{"formula": "Ba(110) bonded to MoC(10−10)", "xc": "r²SCAN+rVV10", "work of separation [J/m²]": 2.45, "work of adhesion (at most twice the metal's surface energy) [J/m²]": 0.80, "contact angle [degrees]": 0, "spacing [Å]": 2.32}
{"formula": "Sr₂Ca₂As₂O", "sg": "I4/mmm", "xc": "r2SCAN meta-GGA", "volume [Å³/atom]": 24.6}
{"formula": "Sr2RhIr3", "sg": "R-3m", "xc": "r2SCAN meta-GGA", "log moment slope with log volume": 4.58, "hydrostatic bulk modulus [GPa]": 148}
{"formula": "Sc₂Pd₄ZnSn", "sg": "R-3m", "xc": "r2SCAN meta-GGA", "interband ε2 (3 eV)": 10, "interband ε2 (5 eV)": 11}
{"formula": "V3Ni2Pd2As4", "sg": "Pm", "xc": "r2SCAN meta-GGA", "plasma frequency [eV]": 1.79, "rms Fermi velocity [×10⁵ m/s]": 1.94, "resistivity times mean free path [×10⁻¹⁶ Ω m²]": 33.9, "lowest plasma frequency [eV]": 1.21, "highest plasma frequency [eV]": 2.18, "resistivity times mean free path along best axis [×10⁻¹⁶ Ω m²]": 26.3}
{"formula": "NiCu2Au4", "sg": "I4/mmm", "xc": "r2SCAN meta-GGA", "states at the Fermi level per eV per atom of its element (Ni 3d)": 0.94, "states at the Fermi level per eV per atom of its element (Cu 3d)": 0.13, "states at the Fermi level per eV per atom of its element (Au 5d)": 0.092}
{"formula": "Re3Se4Cl", "sg": "P-1", "case": "As on Se's site", "xc": "r²SCAN+rVV10, against HSE06's band edges", "defect's deepest level, from the nearer band edge [eV]": 0.29, "defect's donor level, below the conduction-band bottom [eV]": 1.41, "defect's acceptor level, above the valence-band top [eV]": 0.29, "defect's classical barrier to capture [eV]": 9.53, "peak energy of the acceptor's emission [eV]": 1.36}
{"formula": "Na₃Np₂TaN₆", "sg": "C2/m", "xc": "r2SCAN meta-GGA", "nearest neighbours (Ta–N) [Å]": 2.13, "nearest neighbours (Np–N) [Å]": 2.21, "nearest neighbours (Na–N) [Å]": 2.56}
{"formula": "CrH16C8O2Br2", "sg": "P-1", "xc": "r²SCAN+rVV10", "volume [Å³/atom]": 9.1, "experimental value": "volume = 9.59 Å³/atom (203 K, diffraction)"}
{"formula": "YIn₃Te₄", "sg": "R-3m", "case": "neutral indium vacancy (site 1 of 2), 32-atom cell", "xc": "r2SCAN meta-GGA", "density of states within about 0.4 eV of the Fermi level [states/eV per atom]": 0.300}
{"formula": "Cs₂LiCoI₆", "sg": "P-3m1", "xc": "BEEF-vdW", "volume [Å³/atom]": 41.5}
{"formula": "manganese mononitride", "sg": "F-43m", "xc": "r2SCAN meta-GGA", "interband ε2 (3 eV)": 10, "interband ε2 (5 eV)": 4.0}